Simulation summary

| crystal | space group | case | method | remark | magnetic moment [μB per atom] | lab value |
|---|---|---|---|---|---|---|
| MgW2C3 (magnesium tungsten carbide) | #12 | - | DFT (r2SCAN) | - | 0.0 | - |
| K5Pd7Sc5Te19 (potassium palladium scandium telluride) | #156 | - | DFT (PBEsol) | - | 0.0 | - |
| ordered FeS0.25Te0.75 | #99 | under biaxial strain of +1.5% in the (001) plane | DFT (LDA) | - | 0.6 | - |
| FeNi intermetallic | #8 | - | DFT (r2SCAN) | - | 1.8 | Fe0.5Ni0.5 (alloy, Fm-3m): saturation moment per atom 1.69 μB (experimental value quoted from Swartzendruber et al.) |
| Zr6Rh7Al16 | Fm-3m | - | DFT (r2SCAN) | the magnetic order is undecided | 0.1 | - |
| Zr2N2Po | #194 | - | hybrid DFT (HSE06) | - | 0.0 | - |
| EuNi3N3 (europium nickel nitride) | #25 | - | DFT (r2SCAN) | the magnetic order is undecided | 0.6 | - |
| TbPd2As2 (terbium palladium arsenide) | #139 | - | DFT (r2SCAN) | 4f moments left out | 0.0 | - |